Calculated properties

According to r²SCAN, Fe2Os(CN)6 (P-31m) has a largest local moment of 3.39 μB, a saturation magnetization of 0.00 T and a magnetic energy difference ΔE = E<sub>other</sub> − E<sub>FM</sub> (lowest-energy other order) of -5 meV per magnetic atom.

At the HSE level, BiCl<sub>3</sub> (P2<sub>1</sub>/m, monoclinic) shows a theoretical band gap of 3.97 eV.

According to r²SCAN, Ba<sub>2</sub>Li<sub>4</sub>O<sub>6</sub>Pb (P2<sub>1</sub>/m, monoclinic) has a D<sub>calc</sub> of 5.60 g cm⁻³ and a crystal binding energy relative to isolated atoms of 4.31 eV/atom.

According to GGA-PBEsol, Li (Im-3m, cubic) (-0.75% (111) biaxial strain) has an electronic density of states near the Fermi level (within about 0.2 eV) of 0.480 states/eV per atom, a Fermi-surface average of v<sub>F</sub> of 8.363 10⁵ m/s, an orientationally averaged unscreened plasma frequency of 6.742 eV, a Drude ħω_p (ab-plane component) of 6.756 eV, a c-axis unscreened plasma energy of 6.712 eV and a ⟨ρλ⟩ (orientational average) of 9.353 10⁻¹⁶ Ω m². Measurements on unstrained Li (Im-3m) find a plasma energy of 6.4 eV (by fitting optical data) and a plasma energy of 6.4 eV (Drude fit to optical data).

According to r²SCAN, BaBr<sub>5</sub>FO<sub>2</sub>U (P1, triclinic) has a D<sub>calc</sub> of 4.26 g cm⁻³, a ΔE vs. competing phases of 33 meV atom⁻¹ and a crystal binding energy relative to isolated atoms of 4.27 eV/atom.

According to PET-MAD-S 1.6+D3(BJ) (machine-learned potential), a sheet of GeS<sub>2</sub> (P4<sub>2</sub>/nmc, tetragonal) (layer count 1) has an energy of cleavage of 0.30 J/m².

At the HSE level, zinc-blende ZnS (F-43m) (-1.6% uniaxial strain along [111]) shows a theoretical direct band gap of 3.431 eV. Experimentally, unstrained ZnS (sphalerite, F-43m) has a band gap of 3.7 eV (0 K).

According to r²SCAN+rVV10, Ba2GeBr6 (P31m) (remark: without LO-TO splitting) has a highest-frequency Γ mode without LO–TO splitting of 209 1/cm.

At the r²SCAN+U level, NiO<sub>3</sub>Si (R-3, rhombohedral) shows a D<sub>calc</sub> of 5.12 g cm⁻³ and a ΔE vs. competing phases of 89 meV atom⁻¹.

According to r²SCAN, alpha-Ga<sub>2</sub>O<sub>3</sub> (R-3c, rhombohedral) has an atomic volume of 9.7 Å³/atom. When Ga2O3 (C2/m) is measured, the volume is 10.44 Å³/atom (273 K, diffraction).

At the WC level, zinc-blende AlAs (F-43m) shows a directionally averaged hole effective mass (harmonic mean) of 0.229 m₀.

According to GGA-PBE, Cu<sub>2</sub>MoTi (P-6m2, hexagonal) has an electronic density of states near the Fermi level (within about 0.2 eV) of 0.972 states/eV per atom.

According to r²SCAN, static, by perturbation theory, O<sub>6</sub>Pb<sub>2</sub>WZn (R3m, rhombohedral) has a zero-frequency second-order non-linear optical coefficient d of the powder of 6.72 pm/V and a zero-frequency NLO coefficient d for co-polarized fields, maximized over direction of 9.42 pm/V.

At the r²SCAN+rVV10 level, AlMgPSe (Pmn2<sub>1</sub>, orthorhombic) shows a net magnetic moment μ of 0.00 μB/atom.

At the r²SCANh level, YAlCl6 (P312) shows a theoretical E<sub>g</sub> (direct) of 5.86 eV, a D<sub>calc</sub> of 2.42 g cm⁻³ and a ΔE vs. competing phases of 24 meV atom⁻¹.

According to Tersoff (force field), wurtzite BeO (P63mc) (at 12 GPa) has an atomic volume of 7.0 Å³/atom. In experiments on BeO (P63mc) at ambient pressure, the volume is 6.90 Å³/atom (diffraction).